DFT results

r2SCAN run on crystal of WSe2 grown at anion share 0.7 and a temperature of 1100 °C, with niobium doping of 10^20.55 per cm³ finished: log10 of the holes per cm³ = 20.55, log10 of the solubility per cm³ = 21.08, supersaturation = -0.359 eV
DFT-r2SCAN run on BiCs2F6 (Fm-3m, cubic) finished: calculated least direct gap = 3.12 eV
DFT-HSE06 run on rutile SnO2 (P42/mnm, tetragonal) finished: calculated band gap = 2.93 eV; vs experiment: band gap 3.8 eV (rutile, powder, UV-vis-NIR diffuse reflectance)
r2SCAN+D4 run on As2F4 (Pnnm, orthorhombic) finished: net moment = 0.00 μB/atom
DFT-PBE run on Ga2InAs3 (Cmc21, orthorhombic), (1 1 0) face, 8.0 Å film finished: calculated band gap = 1.35 eV
DFT-r2SCAN run on RbCu3Br2Cl2 (C2) finished: energy of formation = -0.88 eV/atom
revPBE run on Cr (Im-3m, cubic) finished: density of states within about 0.2 eV of the Fermi level = 0.673 states/eV per atom, mean Fermi velocity = 5.442 10⁵ m/s
DFT-r2SCAN run on beta-AlLi (Fd-3m, cubic), +1.5% uniaxial strain along [111] finished: resistivity from phonons at 300 K (in the basal plane) = 40.43 μΩ cm, resistivity from phonons at 300 K (along c) = 32.74 μΩ cm, electron-phonon coupling constant λ = 0.227, electrons' mean free path at 300 K = 15.99 nm; vs experiment: unstrained AlLi (Fd-3m): resistivity 21 μΩ cm (295 K), resistivity 27 μΩ cm (295 K)
DFT-PBE run on HfCrScO5 (Cc, monoclinic) finished: density = 6.28 g/cm³, cohesive energy = 6.74 eV/atom
DFT-PBEsol run on AlB2-type YB2, at 6 GPa finished: lattice constant a = 3.239 Å, lattice constant c = 3.781 Å, density = 5.344 g/cm³, mean distance to the nearest neighbour = 2.133 Å, shortest distance from B to its first shell of neighbours = 1.870 Å, longest distance from B to its first shell of neighbours = 1.870 Å; vs experiment: YB2 (AlB2 type, P6/mmm) at ambient pressure: a = 3.298 Å, density 5.05 g/cm³ (calculated from lattice parameters)
DFT (LDA) run on Cd3BaF8 (Pm-3m, cubic) (remark: doubtful) finished: hole mass (harmonic mean over directions) = 2.338 m_e
r2SCAN+rVV10 run on InTaS2 (R3m) finished: volume = 20.6 Å³/atom
DFT-PBE run on Zr3Co3Ga2Si (Amm2) finished: bulk modulus = 153 GPa
DFT-r2SCAN run on Ba2NiSi (Pmmn) finished: energy of formation = -0.33 eV/atom
AM05 run on AgScSe2 (P-3m1, trigonal), +1.5% biaxial strain in the (0001) plane finished: volume = 21.3 Å³/atom
r2SCAN+rVV10 run on V2CsF7 (Cmcm, orthorhombic) finished: shear modulus = 24 GPa, Young's modulus = 61 GPa
RPBE run on Cu2Ni2Co (I4/mmm, tetragonal), (0 0 1) face finished: adsorption energy of H by RPBE = -0.02 eV, adsorption energy of CO by RPBE = -0.61 eV, adsorption energy of H less that of CO by RPBE = 0.59 eV
DFT-r2SCAN run on SeO2 (Ama2, orthorhombic) finished: strength of the strongest infrared line = 643 km/mol per formula unit, strength per volume of all the infrared lines = 48.82 km/mol per Å³, share of the strongest infrared line in the strength of all = 30 %, highest vibration at Γ, without the longitudinal shift = 931 cm⁻¹
DFT-PBE run on BiBa2O (I4/mcm, tetragonal) finished: density = 6.11 g/cm³, energy above competing phases = -69 meV/atom, cohesive energy = 4.14 eV/atom, states at Fermi level = 0.15 per eV per atom
r2SCAN+rVV10 run on SrB2O4 (Pbcn, orthorhombic) finished: lowest optical vibration at Γ = 51 cm⁻¹, highest vibration at Γ, with the longitudinal shift = 1591 cm⁻¹
DFT-r2SCAN run on Fe12Zr2P7 (P-6, hexagonal) finished: volume = 11.7 Å³/atom; vs experiment: volume 12.00 Å³/atom (diffraction)
TASK run on cadmium thiogallate (Ga2CdS4) finished: mean electron mass = 0.29 m_e; vs experiment: electron mass 0.21 m_e (single crystal, along c, 10 K, analysis of measured exciton spectra)
DFT-r2SCAN run on B2 HgMn finished: energy of formation = 0.04 eV/atom; vs experiment: formation enthalpy -1 kcal/mol
DFT-r2SCAN run on ThNF (R-3m, rhombohedral) finished: calculated band gap = 2.59 eV; vs experiment: band gap 3.0 eV (approximate experimental value)
DFT (LDA) run on B2NP (R3m, rhombohedral) finished: bulk modulus = 229 GPa
r2SCAN+rVV10 run on MgCd2As2 (P-3m1) finished: mean electron mass = 0.18 m_e
DFT-HSE06 run on PbAgF8 (P-1, triclinic) finished: net moment = 0.00 μB/atom
DFT-PBEsol run on NaBi (P4/mmm) finished: density of states within about 0.2 eV of the Fermi level = 0.352 states/eV per atom, mean Fermi velocity = 11.18 10⁵ m/s
DFT-HSE06 run on SnCa3S4 (Pm-3m, cubic) finished: volume = 23.6 Å³/atom
PET-OMAD-S (machine-learned potential) run on alpha-alane (AlH3), at 6 GPa finished: shear modulus (Hill average) = 48.92 GPa, Young's modulus (Hill average) = 116.4 GPa, elastic constant C11 = 119.6 GPa, elastic constant C12 = 19.88 GPa, elastic constant C13 = 40.52 GPa, elastic constant C33 = 123.2 GPa
DFT-PBE run on HfSSe (P3m1, trigonal), two-dimensional structure, 3 layers (remark: doubtful: it includes the strain energy of another functional's geometry) finished: cleavage energy = -0.02 J/m2
r2SCAN+D4, averaged at 300 K run on BiAgI4 (P2/m, monoclinic) finished: mean hole mass = 1.46 mₑ